According to PET-OMAD-S (machine-learned potential), NaYSe2 (space group R-3m) has an entropy at 298.15 K of 151.36 J/(mol K). According to PBEsol, quasi-harmonic to first order, at constant pressure, Ho₂O₂(CN₂) (space group P3̄m1) has a PBEsol specific heat at constant pressure at 300 K of 128.8 J/(mol K). Experimentally, YTaO4 (C2/c) has a linear thermal expansion coefficient of 10 10⁻⁶/K (polycrystal, 298 to 1673 K, push-rod dilatometry). Experimentally, YTaO4 (M' monoclinic, P2/c) has a standard entropy of 115.6 J/(mol K) (powder, 298 K, cryogenic heat capacity measurements). At the PET-OMAD-S (machine-learned potential) level, YTaO₄ (yttrium tantalate) (space group I4₁/amd) shows a lowest ω_opt(Γ) (< 0 if imaginary) of 75.35 cm⁻¹, a directionally averaged linear coefficient of thermal expansion (CTE) at 300 K of 4.259 ×10⁻⁶ K⁻¹, a heat-capacity-weighted average of the mode Grüneisen parameters at 300 K of 0.763, a heat capacity C_p at 300 K of 117.36 J/(mol K) and an entropy at 298.15 K of 141.48 J/(mol K). Experimentally, AgCl (Fm-3m) at ambient pressure has a Grüneisen parameter of 2.12 (derived from expansion, compressibility and heat capacity), a heat capacity of 50.8 J/(mol K) (273 K) and a standard entropy of 22.97 cal/(mol K) (298 K, low-temperature calorimetry). Experimentally, AgCl (cubic, Fm-3m) at ambient pressure has a linear thermal expansion coefficient of 30 10⁻⁶/K. According to GGA-PBEsol, rock salt silver chloride (AgCl) (space group Fm3̄m) (P = 6 GPa) has a directionally averaged linear coefficient of thermal expansion (CTE) at 300 K of 13.52 ×10⁻⁶ K⁻¹, a heat-capacity-weighted average of the mode Grüneisen parameters at 300 K of 1.643, a heat capacity C_p at 300 K of 49.06 J/(mol K) and an entropy at 298.15 K of 87.14 J/(mol K). According to r2SCAN, harmonic, NaBaSb (space group P6̄2m) has a first phonon band gap edge ratio from r2SCAN (upper/lower, 1 when there is no gap) of 1, an E_ZPE (r2SCAN) of 18.7 meV per atom and a harmonic vibrational entropy at 298 K from r2SCAN of 135.9 J/(mol K). Experimentally, Ni2B (I4/mcm) has a heat capacity of 63.6 J/(mol K) (298 K) and a standard entropy of 66.3 J/(mol K) (tetragonal, 298 K). According to GGA-PBEsol, Ni₂B (dinickel boride) (space group I4/mcm) has a lowest ω_opt(Γ) (< 0 if imaginary) of 158.0 cm⁻¹, a directionally averaged linear coefficient of thermal expansion (CTE) at 300 K of 9.601 ×10⁻⁶ K⁻¹, a heat-capacity-weighted average of the mode Grüneisen parameters at 300 K of 1.955, a heat capacity C_p at 300 K of 63.72 J/(mol K) and an entropy at 298.15 K of 62.28 J/(mol K). According to PET-MAD corrected by r2SCAN, by thermodynamic integration, CsIn₃O₅ (space group Pnma) has a T_m of 1768 K, an enthalpy of fusion from a DFT-corrected potential of 162.0 kJ/mol and a relative volume change upon melting from a DFT-corrected interatomic potential of 16.2 %. At the PBEsol, quasi-harmonic to first order, at constant pressure, with the electrons' part, if any level, BeB₂C₂ (space group P6₃/mmc) shows a PBEsol specific heat at constant pressure at 300 K of 57.5 J/(mol K).